The first ionization energy of Mn is 7.43 eV.

For Br, the first ionization energy is 11.81 eV.

Zr's first ionization energy is 6.63 eV.

What is the first ionization energy of Th? It is 6.31 eV.

The measured first ionization energy of Tm is 6.18 eV.

What is the first ionization energy of Er? It is 6.11 eV.